Computed values

tetragonal BaIn<sub>4</sub>Bi<sub>2</sub> in P4<sub>2</sub>/mnm, No. 136 by r²SCAN+rVV10 → ρ 7.57 g/cm^3
α-Al2O3 in R-3c, C on Al's site next to Y on Al's site by HSE (remark: C_Al–Y_Al(-3) can rearrange into a lower defect; C_Al–Y_Al(-3) is lower with its parts further apart; C_Al–Y_Al(-3) has rearranged away from the named sites; the host may rearrange around C_Al(-3)) → complex binding energy for C<sub>Al</sub>[3-] + Y<sub>Al</sub>[0] ⇌ (C<sub>Al</sub>–Y<sub>Al</sub>)[3-] (positive = bound) 0.70 eV
orthorhombic Mg<sub>14</sub>CoAlO<sub>16</sub> in Pmmm, No. 47 by r²SCAN+U → V<sub>zz</sub> at the Co nucleus 8.15 ×10²¹ V/m², EFG asymmetry (Co) 0.56, absolute value of eQV_zz/h at the cobalt nucleus 82.7 MHz, highest nuclear quadrupole resonance frequency of cobalt 17.2 MHz, V<sub>zz</sub> at the Al nucleus -3.80 ×10²¹ V/m², EFG asymmetry (Al) 0.79
monoclinic Sr<sub>2</sub>GaGeP in P2<sub>1</sub>/m, No. 11 by HSE06 + SOC → 300 K intrinsic carrier concentration 9.2e+15 per cm³, 600 K intrinsic carrier concentration 1.2e+18 per cm³, 900 K intrinsic carrier concentration 8.5e+18 per cm³
tetragonal Mg<sub>2</sub>Pt<sub>9</sub>Ag in P4/mmm, No. 123 by r²SCAN → shear modulus G 72.9 GPa, E 196 GPa, ν 0.34, ρ 17.3 g/cm^3, inverse volume compressibility 210 GPa, universal elastic anisotropy index 0.44
CsTmZnSe3 in Cmcm, at 600 K by r²SCAN+rVV10 → median group speed of heat-carrying modes in the direction of poorest heat conduction 1.1 km/s, median τ of heat-carrying phonons along the direction of lowest κ 8.0 ps
tetragonal Y<sub>2</sub>NiGa<sub>7</sub> in P4mm, No. 99 by r²SCAN → hyperbolic bandwidth 0.00 eV, ⟨ε<sub>2</sub>^inter⟩ (800–2500 nm) 50
trigonal K<sub>2</sub>NaH<sub>3</sub> in P-3m1, No. 164 by r²SCAN → V<sub>zz</sub> at the K nucleus -1.22 ×10²¹ V/m², EFG asymmetry (K) 0.00, absolute value of eQV_zz/h at the potassium nucleus 1.77 MHz, highest nuclear quadrupole resonance frequency of potassium 0.887 MHz, V<sub>zz</sub> at the Na nucleus 0.54 ×10²¹ V/m², EFG asymmetry (Na) 0.00
orthorhombic NOF (nitrosyl fluoride) in P2<sub>1</sub>2<sub>1</sub>2<sub>1</sub>, No. 19, start: r²SCAN by GW (G0W0 from r²SCAN) → calculated band-gap energy 7.5 eV
chromium aluminum hydride CrAlH6 in R-3 by PET-OMat-S (machine-learned potential) (remark: without LO-TO splitting) → highest-frequency Γ mode without LO–TO splitting 2039 cm-1
monoclinic PtAsP in P2<sub>1</sub>/c, No. 14 by r²SCAN → Pt 5d PDOS per atom integrated over occupied states 8.6, band center ε_5d − E<sub>F</sub> of occupied Pt states -4.93 eV, As 4s PDOS per atom integrated over occupied states 1.7, band center ε_4s − E<sub>F</sub> of occupied As states -11.70 eV, As 4p PDOS per atom integrated over occupied states 3.4, band center ε_4p − E<sub>F</sub> of occupied As states -4.27 eV
trigonal Co<sub>2</sub>Cu in P-3m1, No. 164 by r²SCAN → absolute value of eQV_zz/h at the copper nucleus 2.44 MHz, highest nuclear quadrupole resonance frequency of copper 1.22 MHz
RhTe2 in Pa-3 by HSE → calculated band-gap energy 0.0 eV; vs experimental value: band gap = 0 eV (a metal, no gap)
YMgNi4 in F-43m, (311) surface, ending in half a plane of Ni over Mg by r²SCAN → vacuum work function 4.0 eV
hexagonal Y<sub>2</sub>O<sub>2</sub>Se (yttrium oxyselenide) in P6<sub>3</sub>/mmc, No. 194 by r²SCAN → shear modulus G 64.9 GPa, E 165 GPa, ν 0.27, ρ 5.53 g/cm^3, inverse volume compressibility 119 GPa, universal elastic anisotropy index 0.09
orthorhombic TlDy<sub>2</sub>CuS<sub>4</sub> in Cmcm, No. 63 by r²SCAN → energy offset between the first and second valence bands 0.00 eV
NbPd2 in Immm, (010) surface, 11.7 Å film by PET-OMAD-S (machine-learned potential) → surface formation energy 2.4 J m⁻²
rhombohedral Fe<sub>4</sub>Rh in R-3m, No. 166 by r²SCAN → calculated band-gap energy 0.0 eV
In2GaAl2As5 in Imm2, (010) surface, 4.1 Å film by HSE → calculated band-gap energy 2.2 eV
C16H13BrO2S in P-1 by r²SCAN+rVV10 → V<sub>zz</sub> at the S nucleus -19.4 ×10²¹ V/m², EFG asymmetry (S) 0.21, absolute value of eQV_zz/h at the sulfur nucleus 32.6 MHz, highest nuclear quadrupole resonance frequency of sulfur 16.4 MHz, V<sub>zz</sub> at the Br nucleus 74.0 ×10²¹ V/m², EFG asymmetry (Br) 0.09
La2MgMoO6 in P-1 by r²SCAN+U → calculated band-gap energy 1.6 eV
cubic Zr<sub>6</sub>BiSb in Pm-3, No. 200 by r²SCAN → λ<sub>dip</sub> (reflectance) 410 nm, reflectance at the local minimum of the reflection spectrum 42 %
La4BiNTe in Cmcm by r²SCAN+rVV10 → V<sub>zz</sub> at the Bi nucleus -11.4 ×10²¹ V/m², EFG asymmetry (Bi) 0.02, absolute value of eQV_zz/h at the bismuth nucleus 116 MHz, highest nuclear quadrupole resonance frequency of bismuth 19.4 MHz, V<sub>zz</sub> at the N nucleus -0.09 ×10²¹ V/m², EFG asymmetry (N) 0.99
Bi(01-12) deposited on ScAlCO(01-12) by r²SCAN+rVV10 (remark: this method failed a lab check: work of separation) → work of separation 0.70 J m⁻²
VSiF6 in R-3 by r²SCAN+U → energy separation to the next valence band of the same spin 0.02 eV
Cu3Ag3Sn2 in Pmm2 by GGA-PBEsol → cell volume per atom 16 Å³ per atom
trigonal Al<sub>6</sub>P<sub>2</sub>As<sub>3</sub>Sb in P3m1, No. 156 by GGA-PBEsol (remark: without LO-TO splitting) → highest-frequency Γ mode without LO–TO splitting 438 cm-1
La2Al in P-62m by r²SCAN → total magnetic moment per atom 0.3 μB/atom
monoclinic Nb<sub>2</sub>NiSe<sub>2</sub>S<sub>4</sub> in C2/m, No. 12, calculated at 600 K by r²SCAN+rVV10 → cubic anharmonic force as a percentage of the harmonic force at classical thermal displacements 22, % of heat-carrying phonon scattering from 4ph processes 8, Wigner coherence term as a percentage of total κ<sub>L</sub> 2
La3InO6 in Cmc21, (100) surface, ending in half a plane of O over La, half a plane of O and LaInO2, from the bulk band edges by r²SCAN → conduction band minimum below the vacuum level 2.4 eV
orthorhombic ordered Cs<sub>0.75</sub>Na<sub>0.25</sub>Pb in Cmcm, No. 63, calculated at 300 K by r²SCAN → median MFP of heat-carrying phonons 9.8 nm, median speed of heat-carrying phonons 0.88 km/s, κ-weighted median phonon relaxation time 8.9 ps
δ-MoN in P63mc by vdW-DF-cx → C<sub>33</sub> 775 GPa, C<sub>44</sub> 280 GPa, C<sub>66</sub> 184 GPa